Computed values

[r²SCAN+SOC] MnCoRh6 in No. 123: m_orb(Co) for M ∥ c = 0.093 μB, orbital magnetic moment of cobalt with spins along the a axis = 0.077 μB
[HSE06] amorphous SiO2, interstitial C (remark: this method missed its lab check; a learned potential made the glass; HSE06 spreads holes too much in silica; often inside a band): SD of vertical charge transition level from E_VBM across defect sites (q: +1 → +2) = 1.17 eV, SD of vertical charge transition level from E_VBM across defect sites (q: -1 → -2) = 0.11 eV
[r²SCAN+rVV10 with HSE06 band edges] Cd3ZnTe4 in No. 215, vacancy on the Te sublattice (V_{Te}), in the growth that favours it most: energy of defect formation with the Fermi level at the gap centre = 1.56 eV
[HSE06] BaHf(BO3)2 in No. 167, Al on the Hf site (Al_{Hf}) (remark: further charges may be stable): ε(0/-1) − E_v = 0.77 eV, E_c − ε(0/-1) = 5.83 eV
[r²SCAN+U] V0.375Ge0.625O2 in No. 136, random alloy: mean first-shell distance R for V–O pairs = 1.92 Å, mean first-shell distance R for Ge–O pairs = 1.89 Å
[r²SCAN] Y2VIr3 in No. 166: Tc with μ* = 0.10 = 0.17 K, Tc with μ* = 0.16 = 0.00 K
[r²SCAN with HSE06 band edges] Cu2Ga2Se3S in C2, Pm on Cu's site (remark: further charges may be stable; 4f levels left out): ε(+2/0) − E_v = 1.27 eV, E_c − ε(+2/0) = 0.27 eV
[HSE06] MgZnO2 in No. 156: computed E_gap = 3.56 eV [experiment: MgZnO2 (alloy, P63mc): band gap 4.5 eV (film)]
[r²SCAN+rVV10] Cs5AuI4 in No. 87: number of electrons in occupied 5p states per Cs atom = 6.0, occupied Cs 5p band center relative to the valence band maximum = -7.35 eV, number of electrons in occupied 5d states per Au atom = 10, occupied Au 5d band center relative to the valence band maximum = -0.97 eV, number of electrons in occupied 5p states per I atom = 5.8, occupied I 5p band center relative to the valence band maximum = -0.87 eV
[r²SCAN] Li4AlSbO6 in No. 5: atomic volume = 8.9 Å^3/atom
[r²SCAN+U] LiCrCl4 in No. 74: atomic volume = 21.6 Å^3/atom
[PBEsol] Cs2AgIrCl6 in No. 225 (remark: without LO-TO splitting): highest Γ-point phonon frequency = 326 cm^-1